Computed values

When cubic TiSiO<sub>4</sub> (space group F-43m, No. 216) is calculated with the Bethe-Salpeter equation (on r2SCAN's bands), the BSE-calculated electron–hole binding energy of the lowest-lying spin-singlet exciton is 2.509 eV, the splitting between the lowest singlet and the lowest bright exciton is 187 meV, the energy difference ΔE between the first non-dark singlet state and the lowest singlet state is 187 meV, the total oscillator strength of the lowest bright exciton is 3.12 per nm³, the oscillator strength of the first bright exciton along its strongest polarization direction is 3.1 per nm³ and the singlet–triplet energy gap ΔE<sub>ST</sub> is 256.5 meV. When Rh2O3 (space group R-3c) is calculated with DFT-r2SCAN, the shear modulus of elasticity is 112 GPa, the elastic modulus is 293 GPa, the Poisson's ratio is 0.31, the density is 7.97 g cm⁻³, the bulk modulus under hydrostatic loading is 250 GPa and the universal anisotropic index is 0.71. Experimentally, it has a density of 8.2 g/cm³ (rhombohedral). We ran DFT-r2SCAN on Ba4GaNbO8 (space group P21/c) and found that its conduction-band effective mass is 1.80 m0. We ran DFT-r2SCAN on monoclinic ZnSn<sub>2</sub>F<sub>6</sub> (space group P2<sub>1</sub>/c, No. 14) and found that its electron effective mass along b is 0.98 m0, its effective mass m<sub>n</sub>* for electrons 18° away from the a axis is 1.2 m0 and its effective electron mass at 18° to the ab-plane normal is 2.3 m0. When tetragonal LaYCu<sub>2</sub>O<sub>2</sub>Te<sub>2</sub> (space group P4mm, No. 99) is calculated with DFT-r2SCAN, the effective mass of electrons in the (001) plane is 2.3 m0 and the effective electron mass in the c direction is 0.56 m0. We ran DFT-r2SCAN on MgNbRuRh (space group F-43m) and found that its lightness in the CIE L*a*b* color space is 78, its a* coordinate in CIELAB color space is -2, its b* (CIELAB color) is -4 and its C* (CIELAB color) is 5. When orthorhombic V<sub>5</sub>Ge<sub>4</sub> (space group Pnma, No. 62) is calculated with PBEsol+DMFT at 600 K with a fixed double counting, the share of the density of states projected onto magnetic ions at the poorer gap edge in dynamical mean-field theory (0 if there is no gap or a wide band sets it) is 0.00 %. When monoclinic Ca<sub>2</sub>TaMoO<sub>6</sub> (space group P2<sub>1</sub>/c, No. 14) is calculated with r2SCAN+U, the electron DOS effective mass is 1.4 m0, the conduction-band effective DOS at 300 K is 4.3e+19 cm^-3, the energy separation to the next conduction band of the same spin is 0.15 eV, the effective hole mass is 3.8 m0, the hole density-of-states effective mass is 4.6 m0 and the effective valence band density of states (300 K) is 2.5e+20 cm^-3. We ran DFT-r2SCAN on orthorhombic YWB<sub>4</sub> (space group Pbam, No. 55) and found that its shear modulus of elasticity is 206 GPa, its elastic modulus is 475 GPa, its Poisson's ratio is 0.15, its density is 8.25 g cm⁻³, its bulk modulus under hydrostatic loading is 229 GPa and its universal anisotropic index is 0.03. We ran r2SCAN+rVV10 on Pu3Sb (space group Pm-3m) and found that its computed electronic band gap E<sub>g</sub> with SOC included is 0.00 eV. When monoclinic C<sub>14</sub>H<sub>14</sub>O<sub>3</sub> (space group P2<sub>1</sub>, No. 4) is calculated with r2SCAN+rVV10, the ⟨q<sub>Bader</sub>⟩(C) is 0.17 e, the ⟨q<sub>Bader</sub>⟩(H) is 0.09 e and the ⟨q<sub>Bader</sub>⟩(O) is -1.22 e. We ran DFT-r2SCAN on tetragonal Ca<sub>4</sub>Pt (space group I4<sub>1</sub>/amd, No. 141) and found that its density of electronic states at ε<sub>F</sub> is 0.59 per eV per atom. We ran r2SCAN+U on tetragonal tungsten bronze K<sub>2</sub>CeTa<sub>5</sub>O<sub>15</sub> and found that its effective mass of electrons in the (001) plane is 2.5 m0 and its effective electron mass in the c direction is 0.42 m0. We ran DFT-r2SCAN on BaSrMg3F10 (space group P21/c) and found that its mean atomic volume is 12.7 Å³/atom. We ran DFT-HSE06 on orthorhombic CdAl<sub>2</sub>Se<sub>4</sub> (space group Cccm, No. 66) and found that its computed band gap is 0.83 eV. In the lab, CdAl2Se4 (I-4) shows a band gap of 2.95 eV (single crystal, 295 K, transmittance and reflectance). We ran DFT-r2SCAN on tetragonal SrHg<sub>2</sub>In<sub>2</sub> (space group I4/mmm, No. 139) and found that its K<sub>0</sub> is 45 GPa.